Simulation summary

KLiMgSn intermetallic (F-43m) by DFT-r2SCAN → density 3.16 g/cm³, energy relative to competing phases 108 meV atom⁻¹, cohesive energy 2.07 eV/atom, DOS(E<sub>F</sub>) 0.02 per eV per atom
C<sub>2</sub>MoSe<sub>2</sub>Ti<sub>3</sub> (P2<sub>1</sub>/m) by DFT-PBE → density 6.44 g/cm³, energy relative to competing phases 56 meV atom⁻¹, cohesive energy 6.23 eV/atom, DOS(E<sub>F</sub>) 0.50 per eV per atom
CoAuGa3 (P4/nmm) by DFT-r2SCAN → formation enthalpy -0.16 eV/atom
VMo3N4 (P-6m2) by DFT-r2SCAN → minimum optical phonon frequency ω<sub>min</sub> at the Γ point (imaginary modes negative) 115.9 cm⁻¹
Cd<sub>2</sub>S<sub>3</sub>Se<sub>2</sub>Zn<sub>3</sub> (Cm) by DFT-PBE → lattice parameter a 7.005 Å, unit-cell parameter b 4.044 Å, lattice parameter c 16.90 Å
molybdenum gallium germanide (MoGaGe) (I4mm) by PBEsol with the coupling to phonons → electronic specific heat coefficient γ 6.42 mJ/(mol K²)
La<sub>2</sub>Cd<sub>17</sub> intermetallic (R-3m) by a learned potential, quasi-harmonic to first order, on a structure that the potential relaxed and DFT didn't → α<sub>L</sub> (directional avg., 300 K, ML potential) 20.2 ×10⁻⁶ K⁻¹, average Grüneisen parameter at 300 K from a machine-learning potential 2.23, MLIP-predicted isochoric thermal pressure coefficient at 300 K 4.07 MPa/K, a-axis CTE at 300 K (MLIP) 21.0 ×10⁻⁶ K⁻¹, linear thermal expansion coefficient along the b axis at 300 K from a machine-learned potential 21.0 ×10⁻⁶ K⁻¹, α<sub>c</sub> (300 K, MLIP) 18.5 ×10⁻⁶ K⁻¹
zirconium titanium nitride (ZrTi<sub>3</sub>N<sub>2</sub>) (Amm2) by DFT-PBE → near-Fermi-level density of states (DOS, window half-width ≈ 0.2 eV) 0.510 states/eV per atom
NaSi (P-43n) by DFT-r2SCAN → density 1.80 g/cm³, cohesive energy 2.94 eV/atom
sulfuric anhydride (Ama2) by r²SCAN+rVV10 → density 2.65 g/cm³, energy relative to competing phases 34 meV atom⁻¹, cohesive energy 4.04 eV/atom [measured: SO3 (phase not stated): density 2.29 g/cm³ (298 K), cohesive energy 1480.8 kJ/mol (enthalpy of atomisation at 298 K)]
BO<sub>4</sub>V (I-4) by DFT-r2SCAN → density 2.49 g/cm³, cohesive energy 6.19 eV/atom
Mo<sub>3</sub>Ag intermetallic (Pm-3m) by DFT-r2SCAN → compression modulus 236 GPa
Li<sub>2</sub>MgS<sub>4</sub>Si (I-4) by time-dependent LDA → position of the main maximum of −Im(1/ε) in TD-DFT 17.7 eV
GaSeTeTl (R3m), two-dimensional (2D) nanosheet, 1L by MACE-MPA-0+D3(BJ) (machine-learned potential) → cleavage energy 0.38 J/m^2
Ti (P6/mmm), at 12 GPa by MEAM (force field) → minimum optical phonon frequency ω<sub>min</sub> at the Γ point (imaginary modes negative) 53.70 cm⁻¹
tetragonal Bi<sub>2</sub>Pd by r²SCAN+rVV10 → theoretical VBM–CBM gap 0.00 eV [measured: band gap 0 eV (a metal, no gap)]
RbBaLaTi3O9 (Cm) by DFT-r2SCAN → formation enthalpy -3.33 eV/atom
potassium chromium molybdenum oxide (KCrMo<sub>2</sub>O<sub>8</sub>) (P-3m1) by DFT-r2SCAN → formation enthalpy -2.25 eV/atom
rock-salt cadmium(II) sulfide (Fm-3m) by DFT-PBEsol (remark: without LO-TO splitting) → top zone-centre optical mode 143 cm⁻¹ [measured: CdS (F-43m): highest zone-centre phonon 246 cm⁻¹ (film, 4.1 nm, 100 K, in situ resonant Raman)]
sulfur monochloride (Fdd2) by r²SCAN+D4 → cell volume per atom 27.3 Å³ per atom
sodium iron oxide (Na<sub>3</sub>Fe<sub>4</sub>O<sub>8</sub>) (P1) by r²SCAN+rVV10 → density 3.44 g/cm³, cohesive energy 4.74 eV/atom
platinum (Fm-3m), at a pressure of 20 GPa by WC → theoretical VBM–CBM gap 0.00 eV [measured: Pt (Fm-3m) at ambient pressure: band gap 0 eV (a metal, no gap)]
titanium niobium boride (TiNbB) (P3m1) by DFT-r2SCAN → cell volume per atom 14.5 Å³ per atom
F<sub>2</sub>S<sub>2</sub>Zn<sub>3</sub> (P4<sub>2</sub>/nmc) by r²SCAN+rVV10 → formation enthalpy -1.63 eV/atom
Mg3CrS4 (I4/mcm) by r²SCANh → largest local moment 3.50 μ_B, magnetic polarization J 0.34 T, energetic preference for ferromagnetism over the lowest-lying alternative ordering 1 meV per magnetic atom
sodium thorium antimonide (Na<sub>2</sub>ThSb<sub>2</sub>) (P-3m1), temperature: 600, carriers: holes, doping: 19 by DFT-r2SCAN → relative contribution of polar optical phonons to hole scattering in the pure crystal at 600 K 94 %, AMSET-predicted p-type electrical conductivity at a carrier density of 10¹⁹ cm⁻³ and T = 600 K 27 S/cm, valence-band deformation potential 2.0 eV, high-frequency dielectric constant used as input to AMSET 10.3
rock-salt SrO (Fm-3m), -3% biaxial strain in the (001) plane by DFT-PBEsol → minimum optical phonon frequency ω<sub>min</sub> at the Γ point (imaginary modes negative) 133.6 cm⁻¹
double perovskite cesium sodium bismuth chloride by DFT-PBEsol (remark: without LO-TO splitting) → top zone-centre optical mode 276 cm⁻¹ [measured: Cs2NaBiCl6 (Fm-3m): highest zone-centre phonon 286 cm⁻¹ (film, Raman)]
Ca3ErGa2 (Pmc21) by DFT-r2SCAN → density 4.28 g/cm³, energy relative to competing phases 30 meV atom⁻¹, DOS(E<sub>F</sub>) 0.68 per eV per atom
lithium zinc germanide (Li<sub>2</sub>ZnGe) (P6<sub>3</sub>/mmc) by DFT-r2SCAN → cell volume per atom 16.2 Å³ per atom [measured: Li2ZnGe (F-43m): volume 14.28 Å³/atom (diffraction)]
barium aluminum oxide (BaAl<sub>4</sub>O<sub>7</sub>) (P-31c) by DFT-HSE06 → theoretical smallest direct gap 6.51 eV
α-potassium hydrogen fluoride by diffusion Monte Carlo on cohesion (with LDA's fixed nodes, against r²SCAN+rVV10) → cohesive energy correction ΔE<sub>coh</sub> from diffusion quantum Monte Carlo -0.05 eV/atom